beta-UO3 (space group P21); vdW-DF3-opt2; calculated band gap 1.43 eV [experiment: band gap 2.17 eV (experimental value quoted from Idriss)]
NaTbSe2 (space group R-3m); DFT-HSE06 (remark: 4f levels left out); calculated band gap 2.60 eV